DFT results

Task: estimate the RPBE result for monoclinic Cu2GeS3 (No. 9).
Answer: C33 114 GPa, C44 26.3 GPa and C66 36.3 GPa

Q: What does PBEsol give for Hf4CuGa (No. 97)?
A: The C33 is 166.7 GPa, the C44 is 39.44 GPa, the ν_H is 0.350, the longitudinal sound velocity v_l (polycrystalline) is 3.807 km/s, the transverse wave speed c_T in a polycrystalline solid is 1.829 km/s and the θ_D from elastic constants is 231.7 K.

Q: What does rVV10 give for ZrTi4Se10 (P-3m1)?
A: The C33 is 47.30 GPa, the C44 is 13.09 GPa and the ν_H is 0.247.

Task: estimate the rev-vdW-DF2 result for Be (No. 194).
Answer: C33 382 GPa, C44 167 GPa and C66 141 GPa
Experiment gives it a C33 of 336.4 GPa (single crystal, 298 K, adiabatic), a C44 of 164.6 GPa (hexagonal, single crystal, 225 K) and a C66 of 136 GPa (single crystal).

Task: estimate the PBEsol result for Ti5NbRh2 (P-4m2).
Answer: C33 259.3 GPa, C44 22.29 GPa, ν_H 0.417, longitudinal sound velocity v_l (polycrystalline) 5.404 km/s, transverse wave speed c_T in a polycrystalline solid 2.040 km/s and θ_D from elastic constants 276.6 K

Q: What does PBEsol give for Ba2AuP (No. 160)?
A: The C33 is 46.09 GPa, the C44 is 16.91 GPa, the ν_H is 0.296, the longitudinal sound velocity v_l (polycrystalline) is 2.811 km/s, the transverse wave speed c_T in a polycrystalline solid is 1.514 km/s and the θ_D from elastic constants is 154.1 K.

Q: What does vdW-DF3-opt2 give for fluorite UO2?
A: The C33 is 387 GPa, the C44 is 76.1 GPa and the C66 is 76.1 GPa.
As measured, it has a C44 of 59.7 GPa (experiment of Fritz).

Task: estimate the PBEsol result for Ni2CuIn2 (No. 156).
Answer: C33 241.3 GPa, C44 27.44 GPa, ν_H 0.357, longitudinal sound velocity v_l (polycrystalline) 4.466 km/s, transverse wave speed c_T in a polycrystalline solid 2.103 km/s and θ_D from elastic constants 282.1 K

Q: What does PBEsol give for Li2BaGeO4 (No. 121)?
A: The C33 is 116.5 GPa, the C44 is 30.84 GPa, the ν_H is 0.312, the longitudinal sound velocity v_l (polycrystalline) is 5.324 km/s, the transverse wave speed c_T in a polycrystalline solid is 2.780 km/s and the θ_D from elastic constants is 395.9 K.

Task: estimate the r2SCAN result for Zr5Ga2C3 (R-3m).
Answer: C33 248.8 GPa, C44 98.62 GPa, ν_H 0.209, longitudinal sound velocity v_l (polycrystalline) 6.660 km/s, transverse wave speed c_T in a polycrystalline solid 4.040 km/s and θ_D from elastic constants 524.7 K

Task: estimate the vdW-DF2 result for α-Bi2Se3.
Answer: C33 27.3 GPa, C44 12.1 GPa and C66 23.9 GPa

Q: What does PBEsol give for Nb2Ti2GeSi (No. 99)?
A: The C33 is 345.4 GPa, the C44 is 90.06 GPa, the ν_H is 0.295, the longitudinal sound velocity v_l (polycrystalline) is 6.472 km/s, the transverse wave speed c_T in a polycrystalline solid is 3.489 km/s and the θ_D from elastic constants is 463.3 K.

Q: What does PBE+D3 give for monazite CePO4?
A: The C33 is 174 GPa, the C44 is 48.9 GPa and the C66 is 43.8 GPa.

Q: What does r2SCAN0 give for zinc-blende CdS?
A: The C33 is 77.2 GPa, the C44 is 27.3 GPa and the C66 is 27.3 GPa.

Task: estimate the HSE06 result for CaNb2Ru3 (No. 123).
Answer: C33 235.0 GPa, C44 66.32 GPa, ν_H 0.256, longitudinal sound velocity v_l (polycrystalline) 5.574 km/s, transverse wave speed c_T in a polycrystalline solid 3.194 km/s and θ_D from elastic constants 409.9 K

Q: What does BLYP give for α-Ti3AlC2?
A: The C33 is 267 GPa, the C44 is 103 GPa and the C66 is 127 GPa.

Q: What does RPBE give for scheelite HfGeO4?
A: The C33 is 258 GPa, the C44 is 60.1 GPa and the C66 is 94.9 GPa.

Q: What does revTPSS give for CsMnBr3 (No. 194)?
A: The C33 is 35.2 GPa, the C44 is 2.5 GPa and the C66 is 7.2 GPa.
Experimentally, it has a C33 of 39.3 GPa (single crystal, 298 K, ultrasonic phase comparison) and a C44 of 2.9 GPa (single crystal, 298 K, ultrasonic phase comparison).

Task: estimate the rVV10 result for calcite-type CdCO3.
Answer: C33 98.2 GPa, C44 34.4 GPa and C66 43.4 GPa

Task: estimate the revPBE+D3 result for KPb2Cl5 (P21/c) (remark: it relaxed far from the starting structure).
Answer: C33 37.3 GPa, C44 13.0 GPa and C66 15.7 GPa

Q: What does HSE06 give for Sr3Si5 (No. 189)?
A: The C33 is 86.60 GPa, the C44 is 34.09 GPa, the ν_H is 0.196, the longitudinal sound velocity v_l (polycrystalline) is 5.427 km/s, the transverse wave speed c_T in a polycrystalline solid is 3.338 km/s and the θ_D from elastic constants is 373.4 K.

Task: estimate the AM05 result for TiGeO4 (I-4m2).
Answer: C33 251.5 GPa, C44 56.66 GPa, ν_H 0.341, longitudinal sound velocity v_l (polycrystalline) 7.927 km/s, transverse wave speed c_T in a polycrystalline solid 3.897 km/s and θ_D from elastic constants 582.1 K

Q: What does AM05 give for Hf2SnC MAX phase (P63/mmc)?
A: The C33 is 265 GPa, the C44 is 108 GPa and the C66 is 97.3 GPa.

Q: What does optB86b-vdW give for spinel ZnGa2O4 (No. 227)?
A: The C33 is 244 GPa, the C44 is 109 GPa and the C66 is 109 GPa.